Simulation summary

* TiW<sub>2</sub>Al (No. 123): DFT-PBEsol density of states N(E) averaged over approximately E<sub>F</sub> ± 0.2 eV 0.682 states/eV per atom, average v<sub>F</sub> 4.095 10⁵ m/s, polycrystalline shear modulus in the Voigt-Reuss-Hill approximation 85.91 GPa, Young's modulus (Voigt–Reuss–Hill average) 224.2 GPa, elastic tensor component C<sub>11</sub> 261.6 GPa, elastic tensor component C<sub>12</sub> 172.6 GPa
* K2Na3Nb3O10 (Cm): the learned potential PET-MAD, at its own relaxed structure and not DFT's volume from machine-learning force field relaxation without DFT refinement 12.77 A^3/atom, MLIP formation energy of the MLIP-relaxed structure -2.547 eV per atom, energy above the hull after geometry optimization with a machine-learning force field alone 78 meV per atom
* RhIrTe4 (P-3m1): DFT (r2SCAN) calculated density 9.00 g/cm3, energy relative to competing phases 37 meV per atom, cohesive energy E<sub>c</sub> 3.97 eV per atom, total density of states (TDOS) at E<sub>F</sub> 0.55 per eV per atom
* CuAl (P4/mmm): MACE-MPA-0 (machine-learned potential) (remark: doubtful: it relaxed to a cell whose proportions differ from the given one's by over 8%) E<sub>form</sub> -0.2 eV per atom; vs lab value: CuAl (C2/m): formation enthalpy -9.8 kcal/mol (298 K)
* PbCd<sub>2</sub>I<sub>3</sub>Cl<sub>3</sub> (No. 146): r²SCAN+rVV10 cell volume per atom 35 A^3/atom
* Rb<sub>2</sub>SeF<sub>6</sub> (No. 225): DFT (r2SCAN) cell volume per atom 18 A^3/atom
* Ta<sub>3</sub>B<sub>4</sub> (No. 71): DFT-PBE elastic shear modulus 210.7 GPa, Young's modulus E 511 GPa
* Cs<sub>2</sub>Pd<sub>3</sub>Bi<sub>3</sub> (No. 187): DFT-PBEsol E<sub>form</sub> -0.3 eV per atom
* matlockite (PbFCl) (No. 129), (100) facet, 6.1 Å film: hybrid DFT (HSE06) calculated direct band gap 4.550 eV; vs lab value: bulk PbFCl (P4/nmm): band gap 5.2 eV (single crystal, reflection spectroscopy)
* ZnB2N2 (P-3m1, No. 164): r²SCAN+rVV10 calculated band gap E<sub>g</sub> 0.0 eV
* Ba<sub>2</sub>YBiO<sub>6</sub> (No. 148): DFT-PBEsol cell volume per atom 16 A^3/atom; vs lab value: Ba2YBiO6 (Fm-3m): volume 15.73 Å³/atom (diffraction)
* platinum(II) sulfide (No. 131), -1% biaxial strain in the (001) plane: DFT-PBE E(ε) − E(0) 1.947 meV per atom, mean in-plane normal stress in the tension-positive convention -1.552 GPa